Simulation summary

[r2SCAN+rVV10] GeNbCl5F3 in P-1: volume = 23.9 Å³ per atom
[r2SCAN+rVV10] Sc₂GeSe₅ in C2/m: volume = 24.8 Å³ per atom
[LDA] MgSc₂Al in Fm-3m: volume = 19.6 Å³ per atom
[PBEsol] La₃ZnIn₂ in P4/mmm, (001) in-plane biaxial strain of +1.5%: volume = 28.2 Å³ per atom
[r2SCAN+D3(BJ)] CO2 in Pbcn, at 1 GPa: volume = 12.8 Å³ per atom [experiment: CO2 (Pa-3) at ambient pressure: volume 14.82 Å³/atom (150 K, diffraction)]
[r²SCAN] germanium, spin-restricted: volume = 22.8 Å³ per atom [experiment: Ge (Fd-3m): volume 22.63 Å³/atom (298 K, diffraction)]
[MACE-MPA-0+D3(BJ) (machine-learned potential)] KFeO3 in R3: volume = 14.3 Å³ per atom
[PBEsol] Sc₄Nb₃Se in Cmmm: volume = 20.3 Å³ per atom
[PET-OMat-S (machine-learned potential)] TiB₁₂ in Fm-3m: volume = 7.6 Å³ per atom
[r²SCAN] SrZrV₂O₈ in P-3m1: volume = 15.7 Å³ per atom
[r2SCAN+U] CuCdPtO4 in Imma: volume = 12.2 Å³ per atom
[PET-OMAD-S (machine-learned potential)] Ba₃S₂Se in P-3m1: volume = 33.0 Å³ per atom
[r²SCAN] KScIn₂Br₆ in R3, at a pressure of 1.5 GPa (remark: doubtful): volume = 32.4 Å³ per atom
[r2SCAN+U] MgGaTiO₄ in P4₁22: volume = 10.6 Å³ per atom
[optB88-vdW] MoRuCu in I4mm: volume = 13.9 Å³ per atom
[r²SCAN] ordered Ba₀.₆₂₅Sr₀.₃₇₅ in Cmmm: volume = 61.2 Å³ per atom